chalcopyrite ZnSiN2, biaxially strained by -1% in the (110) plane
functional: DFT-PBEsol
volume: 10.1 Å^3/atom

Er7Ga2Si6 (space group #71)
functional: r2SCAN+rVV10
volume: 20.6 Å^3/atom

La4CuAlAs2F2 (space group #194)
functional: DFT (r2SCAN)
volume: 24.0 Å^3/atom

chalcanthite (CuSO4·5H2O)
functional: PBE+D3
volume: 8.7 Å^3/atom
experimental value: volume = 8.55 Å³/atom (295 K, diffraction)

Pd6Ge2Si (space group #174)
functional: HSEsol
volume: 14.3 Å^3/atom

Ag2Te (space group #194)
functional: PET-OMAD-S (machine-learned potential)
volume: 24.3 Å^3/atom
experimental value: Ag2Te (P21/c): volume = 22.58 Å³/atom (295 K, diffraction)

MgSc2V2O8 (space group #5)
functional: r2SCAN+U
volume: 12.6 Å^3/atom

Cu2ZnSnSe2S2 (space group C2)
functional: DFT (r2SCAN)
volume: 21.4 Å^3/atom

SrCaAg2F8 (space group I422)
functional: SevenNet-0 (machine-learned potential)
volume: 15.2 Å^3/atom

CuZnP (space group #156)
functional: DFT (r2SCAN)
volume: 15.5 Å^3/atom

BaGe2Te3 (space group #164)
functional: DFT-PBEsol
volume: 30.7 Å^3/atom

Cu2InCoSe4 (space group #121)
functional: r2SCAN+rVV10
volume: 22.1 Å^3/atom

LiAgZn2 (space group Fm-3m)
functional: revTPSS
volume: 14.2 Å^3/atom

Ti4SnPN2 (space group #187)
functional: DFT (r2SCAN)
volume: 13.2 Å^3/atom

CsMoO(P2O7) (space group #14)
functional: r2SCAN+U
volume: 15.4 Å^3/atom
experimental value: volume = 15.10 Å³/atom (diffraction)

CaIn2GaAl (space group #119)
functional: PBEsol+D3(BJ)
volume: 22.9 Å^3/atom